The ionization potential of holmium is 6.02 eV. The ionization potential of argon is 15.76 eV. What is the ionization potential of phosphorus? It is 10.49 eV. The ionization potential of chlorine is 12.97 eV. The ionization potential of the samarium atom is 5.64 eV. Europium's ionization potential is 5.67 eV.